First-principles data

CaCuFTe [P4/nmm]; r2SCAN; heat of formation: -2.05 eV atom⁻¹
Cr3O2(BO3)2 [P-1]; PBE; heat of formation: -2.07 eV atom⁻¹
rhombohedral BaO₃Ti; PBEsol; heat of formation: -3.22 eV atom⁻¹ [lab value: BaO3Ti (P4mm): formation enthalpy = -394.8 kcal/mol]
RuIr [P4/mmm]; r2SCAN (remark: doubtful: it includes the strain energy of another functional's geometry); heat of formation: -0.03 eV atom⁻¹
ClK₃O [Cmcm]; r2SCAN; heat of formation: -1.57 eV atom⁻¹
O₄PbS [I4₁/a]; r2SCAN; heat of formation: -1.56 eV atom⁻¹ [lab value: O4PbS (BaSO4 type, Pnma): formation enthalpy = -219.9 kcal/mol (298 K)]
yttrium magnesium silicide (YMg₂Si) [Cmcm]; PBE; heat of formation: -0.30 eV atom⁻¹
CaMg2Bi2 [P-3m1]; PET-MAD-S 1.6 (machine-learned potential); heat of formation: -0.71 eV atom⁻¹
Th-Pb compound Th₂Pb [Pnma]; r2SCAN; heat of formation: -0.31 eV atom⁻¹
Ra3Pb [P63/mmc]; PBE; heat of formation: -0.20 eV atom⁻¹
KBiO3 [Pn-3]; r2SCAN; heat of formation: -1.28 eV atom⁻¹
actinium hafnium arsenide (Ac₃HfAs₅) [P-62m]; r2SCAN; heat of formation: -1.44 eV atom⁻¹
cubic BaCoO₃; r2SCAN; heat of formation: -1.86 eV atom⁻¹
Ac₂CdGa₄HgIn₂ [P-4m2]; r2SCAN; heat of formation: -0.50 eV atom⁻¹
NaLi5B2N4 [P-1]; HSE06; heat of formation: -0.79 eV atom⁻¹
nickel scandium bromide (NiSc₇Br₁₂) [R-3]; r2SCAN+rVV10; heat of formation: -1.70 eV atom⁻¹
lead lanthanum sulfide (PbLa₂S₄) [I-42d]; r2SCAN; heat of formation: -1.97 eV atom⁻¹
titanium niobium nitride (TiNbN₂) [P-6m2]; AM05; heat of formation: -1.39 eV atom⁻¹
barium lead vanadium oxide (Ba₃Pb₃V₄O₁₆) [P1]; r2SCAN; heat of formation: -2.60 eV atom⁻¹
nickel phosphide (Ni₂P) [Fm-3m]; PBEsol; heat of formation: -0.57 eV atom⁻¹ [lab value: Ni2P (P-62m): formation enthalpy = -44 kcal/mol (298 K)]
calcium magnesium fluoride (CaMg₂F₆) [P6₃/mcm]; r2SCAN; heat of formation: -3.93 eV atom⁻¹
2H-MoS2 [P63/mmc]; r2SCAN+D4; heat of formation: -1.00 eV atom⁻¹ [lab value: formation enthalpy = -275.7 kJ/mol, or -0.9524 eV/atom (298 K)]
AlLiP₂S₆ [Fdd2]; r2SCAN; heat of formation: -0.76 eV atom⁻¹
lanthanum osmium technetium oxide (LaOsTcO₆) [P312]; r2SCAN+rVV10; heat of formation: -2.10 eV atom⁻¹